| Crystal | Space group | Case | Method | Result | observed |
|---|---|---|---|---|---|
| B1 lanthanum monophosphide (LaP) | - | - | PBEsol | direction-averaged CLTE at 300 K 9.125 10⁻⁶/K; heat-capacity-weighted average of the mode Grüneisen parameters at 300 K 1.456; Cp(300 K) 47.80 J/(mol K); entropy S at T = 298.15 K 66.48 J/(mol K) | heat capacity 44.36 J/(mol K) (single crystal, 300 K, relaxation calorimetry) |
| CaAl2Si2 | P-3m1 | - | PET-OMAD-S (machine-learned potential) | entropy S at T = 298.15 K 126.15 J/(mol K) | - |
| antifluorite dimagnesium germanide (Mg2Ge) | Fm-3m | at 1.5 GPa | PBEsol | lowest optical-branch frequency at the BZ center (negative for an imaginary mode) 226.3 1/cm; direction-averaged CLTE at 300 K 13.80 10⁻⁶/K; heat-capacity-weighted average of the mode Grüneisen parameters at 300 K 1.333; Cp(300 K) 70.11 J/(mol K); entropy S at T = 298.15 K 86.67 J/(mol K) | Mg2Ge (Fm-3m) at ambient pressure: linear thermal expansion coefficient 15 10⁻⁶/K (300 K, quoted from Chung et al.), Grüneisen parameter 1.38 (high-temperature value, thermal expansion), heat capacity 16.62 cal/(mol K) (298 K), standard entropy 20.67 cal/(mol K) (298 K) |
| ScAuSi | P-6m2 | element: Au | r²SCAN, harmonic | upper edge divided by lower edge of the lowest-frequency gap in the r2SCAN phonon spectrum (set to 1 without a gap) 1.13; zero-point vibrational energy (ZPVE) from the r2SCAN meta-GGA 36.0 meV per atom; S_vib(298 K, r2SCAN) 94.5 J/(mol K); mean vibration frequency of gold atoms with the r²SCAN meta-GGA 97 1/cm; mean force constant of Au (r2SCAN) 132 N/m; one-dimensional root-mean-square displacement of gold at 0 K from r2SCAN 0.0316 Å | - |
| potassium tricyanomethide (KC4N3) | R-3c | - | r²SCAN, quasi-harmonic to first order, at constant pressure | heat capacity at constant pressure at 300 K (r2SCAN) 137.6 J/(mol K) | - |
| NiSiS | Pca2_1 | - | PBEsol, harmonic, at constant volume | constant-volume heat capacity at 298 K (PBEsol, harmonic approximation) 63.0 J/(mol K) | - |
| YGa2 | P6/mmm | - | PBEsol | entropy S at T = 298.15 K 112.02 J/(mol K) | - |
| zinc blende aluminium arsenide (AlAs) | F-43m | - | PET-OMAD-S (machine-learned potential) | direction-averaged CLTE at 300 K 3.904 10⁻⁶/K; heat-capacity-weighted average of the mode Grüneisen parameters at 300 K 0.492; Cp(300 K) 44.38 J/(mol K); entropy S at T = 298.15 K 56.20 J/(mol K) | linear thermal expansion coefficient 5.2 10⁻⁶/K (300 K), Grüneisen parameter 0.66 (high-temperature value, thermal expansion), heat capacity 45.8 J/(mol K) (300 K), standard entropy 60.2 J/(mol K) (cubic, 298 K) |
| wurtzite boron monophosphide (BP) | - | at 16 GPa | PBEsol | lowest optical-branch frequency at the BZ center (negative for an imaginary mode) 201.6 1/cm; direction-averaged CLTE at 300 K 1.665 10⁻⁶/K; basal-plane linear expansion coefficient α⊥ at 300 K 1.595 10⁻⁶/K; linear thermal expansivity along c at 300 K 1.806 10⁻⁶/K; heat-capacity-weighted average of the mode Grüneisen parameters at 300 K 0.533; Cp(300 K) 27.40 J/(mol K) | BP (F-43m) at ambient pressure: linear thermal expansion coefficient 2.9 10⁻⁶/K (300 K); BP (zinc blende, F-43m) at ambient pressure: linear thermal expansion coefficient 3.2 10⁻⁶/K (300 K, single-crystal XRD plus neutron powder diffraction); BP (zincblende, F-43m) at ambient pressure: linear thermal expansion coefficient 3.65 10⁻⁶/K, heat capacity 30.25 J/(mol K) (298.15 K) |
| Au2BiSn | P-6m2 | - | PBEsol | lowest optical-branch frequency at the BZ center (negative for an imaginary mode) 56.74 1/cm; direction-averaged CLTE at 300 K 13.87 10⁻⁶/K; basal-plane linear expansion coefficient α⊥ at 300 K 15.60 10⁻⁶/K; linear thermal expansivity along c at 300 K 10.40 10⁻⁶/K; heat-capacity-weighted average of the mode Grüneisen parameters at 300 K 2.152; Cp(300 K) 102.08 J/(mol K) | - |
| BiTh2N2 | I4/mmm | element: Bi | PBEsol, harmonic | ω_upper/ω_lower for the first phonon band gap (PBEsol, 1 if none) 1.78; harmonic ZPVE at the GGA-PBEsol level 45.8 meV per atom; S_vib (298 K, PBEsol) 165.5 J/(mol K); normalized first moment of the Bi partial phonon DOS (PBEsol) 52 1/cm; average force constant of the Bi atoms from DFT-PBEsol 39 N/m; PBEsol rms displacement of Bi along one axis at 0 K 0.0431 Å | - |
| scheelite-type lead(II) molybdate (PbMoO4) | - | - | PET-OMAD-S (machine-learned potential) | lowest optical-branch frequency at the BZ center (negative for an imaginary mode) 63.09 1/cm; direction-averaged CLTE at 300 K 16.31 10⁻⁶/K; heat-capacity-weighted average of the mode Grüneisen parameters at 300 K 1.512; Cp(300 K) 121.50 J/(mol K); entropy S at T = 298.15 K 162.96 J/(mol K) | linear thermal expansion coefficient 18.7 10⁻⁶/K (powder, 298 to 1173 K, high-temperature X-ray diffraction), Grüneisen parameter 1.362 (298 K, Hill average from single-crystal elastic constants, ultrasonic pulse), heat capacity 119.7 J/(mol K) (298.15 K), standard entropy 166.1 J/(mol K) (wulfenite, 298.15 K) |
| sulvanite (Cu3VS4) | - | element: Cu | harmonic phonons in HSE06 (as a correction to r²SCAN's) | first phononic band gap edge ratio ω_top/ω_bottom from HSE06 (1 when there is no gap) 1.27; harmonic ZPVE at the HSE06 level 43.3 meV per atom; HSE06 vibrational entropy S_vib at 298 K 226.4 J/(mol K); heat capacity at 298 K in the harmonic approximation (HSE06) 176.0 J/(mol K); centroid of the Cu partial vibrational density of states (VDOS) in HSE06 134 1/cm; Cu mean force constant ⟨F⟩ from HSE06 85 N/m | - |
| Tl2Ag2TeS | Pmn21 | - | PBEsol, harmonic, at constant volume | constant-volume heat capacity at 298 K (PBEsol, harmonic approximation) 147.0 J/(mol K) | - |
| antiperovskite Ti3InC | - | - | PBEsol | lowest optical-branch frequency at the BZ center (negative for an imaginary mode) 169.2 1/cm; direction-averaged CLTE at 300 K 6.782 10⁻⁶/K; heat-capacity-weighted average of the mode Grüneisen parameters at 300 K 1.356; Cp(300 K) 107.35 J/(mol K); entropy S at T = 298.15 K 121.95 J/(mol K) | - |
| Cu2MnO4 | Imma | - | PET-OMat, harmonic, at constant volume, on a structure that the potential relaxed and DFT didn't | harmonic heat capacity at 298 K by a learned potential 141.4 J/(mol K) | - |
| CuPt-ordered In0.5Al0.5P | - | - | PBEsol | lowest optical-branch frequency at the BZ center (negative for an imaginary mode) 75.37 1/cm; direction-averaged CLTE at 300 K 3.989 10⁻⁶/K; heat-capacity-weighted average of the mode Grüneisen parameters at 300 K 0.573; Cp(300 K) 43.50 J/(mol K); entropy S at T = 298.15 K 52.92 J/(mol K) | - |
| TmRu3B2 | P6/mmm | - | r²SCAN, quasi-harmonic to first order, at constant pressure, with the electrons' part, if any | heat capacity at constant pressure at 300 K (r2SCAN) 132.0 J/(mol K) | - |
| face-centered cubic aluminium (Al) | - | - | PET-OMAD-S (machine-learned potential) | direction-averaged CLTE at 300 K 17.59 10⁻⁶/K; heat-capacity-weighted average of the mode Grüneisen parameters at 300 K 1.842; Cp(300 K) 23.43 J/(mol K); entropy S at T = 298.15 K 26.49 J/(mol K) | linear thermal expansion coefficient 23.6 10⁻⁶/K (wire), Grüneisen parameter 2.17 (298 K, from thermal expansion data), heat capacity 24.2 J/(mol K) (fcc, 298 K), standard entropy 6.75 cal/(mol K) (298 K, heat capacity integration) |
| Hf2CN | P4/mmm | - | PBEsol | entropy S at T = 298.15 K 81.60 J/(mol K) | - |
| GeNF | Iba2 | element: N | PET-MAD, harmonic (on a structure that the potential relaxed and DFT didn't) | upper-to-lower edge frequency ratio of the lowest phonon band gap (machine-learning potential, 1 if no gap) 1.6; zero-point vibrational energy (ZPVE) from a machine-learning interatomic potential 75.5 meV per atom; vibrational contribution to the entropy at T = 298 K (ML potential) 61.5 J/(mol K); harmonic heat capacity at 298 K by a learned potential 53.4 J/(mol K); average vibrational frequency of N from a machine-learning potential 625 1/cm | - |
| MgAgAs-type LuNiSb | - | - | PET-OMAD-S (machine-learned potential) | direction-averaged CLTE at 300 K 11.29 10⁻⁶/K; heat-capacity-weighted average of the mode Grüneisen parameters at 300 K 1.750; Cp(300 K) 73.17 J/(mol K); entropy S at T = 298.15 K 111.90 J/(mol K) | - |
| SmTaC2 | R-3m | - | PBEsol, quasi-harmonic to first order, at constant pressure, with the electrons' part, if any | isobaric heat capacity Cp at 300 K (PBEsol) 80.0 J/(mol K) | - |
| Mg4Ag4BiSb3 | P-43m | - | PBEsol | direction-averaged CLTE at 300 K 16.36 10⁻⁶/K; heat-capacity-weighted average of the mode Grüneisen parameters at 300 K 1.839; Cp(300 K) 298.1 J/(mol K); entropy S at T = 298.15 K 484.9 J/(mol K) | - |
| TiVSi4 | F222 | - | PBEsol, harmonic | ω_upper/ω_lower for the first phonon band gap (PBEsol, 1 if none) 1; harmonic ZPVE at the GGA-PBEsol level 55.0 meV per atom; S_vib (298 K, PBEsol) 116.4 J/(mol K); constant-volume heat capacity at 298 K (PBEsol, harmonic approximation) 125.4 J/(mol K) | - |
| half-Heusler ScNiSb | F-43m | - | PBEsol | lowest optical-branch frequency at the BZ center (negative for an imaginary mode) 204.4 1/cm; direction-averaged CLTE at 300 K 9.758 10⁻⁶/K; heat-capacity-weighted average of the mode Grüneisen parameters at 300 K 1.598; Cp(300 K) 70.65 J/(mol K); entropy S at T = 298.15 K 89.85 J/(mol K) | - |
| ilmenite-type MgGeO3 | R-3 | - | PET-OMAD-S (machine-learned potential) | entropy S at T = 298.15 K 72.25 J/(mol K) | MgGeO3 (phase not stated): standard entropy 70.5 J/(mol K) (298 K) |
| LuB4 | P4/mbm | - | PBEsol, quasi-harmonic to first order, at constant pressure, with the electrons' part, if any | isobaric heat capacity Cp at 300 K (PBEsol) 73.5 J/(mol K) | - |
| Zr2BS | P63/mmc | - | PBEsol, quasi-harmonic to first order, at constant pressure | isobaric heat capacity Cp at 300 K (PBEsol) 85.2 J/(mol K) | heat capacity 87.88 J/(mol K) (polycrystal, 99.03% dense, 295 K) |
| indium sulphide (In2S3) | Cm | element: In | PET-MAD, harmonic, at constant volume, on a structure that the potential relaxed and DFT didn't | harmonic heat capacity at 298 K by a learned potential 114.0 J/(mol K) | In2S3 (I41/amd): heat capacity 118 J/(mol K) (298.15 K) |
| Ba3Al3Si2GeH3 | R3 | - | PET-OMAD-S (machine-learned potential) | direction-averaged CLTE at 300 K 13.91 10⁻⁶/K; heat-capacity-weighted average of the mode Grüneisen parameters at 300 K 1.255; Cp(300 K) 227.6 J/(mol K); entropy S at T = 298.15 K 307.7 J/(mol K) | - |
| LaIr6CuGa9 | I4mm | - | a learned potential, quasi-harmonic to first order, at constant pressure, on a structure that the potential relaxed and DFT didn't | constant-pressure heat capacity at 300 K from a machine-learning potential 413 J/(mol K) | - |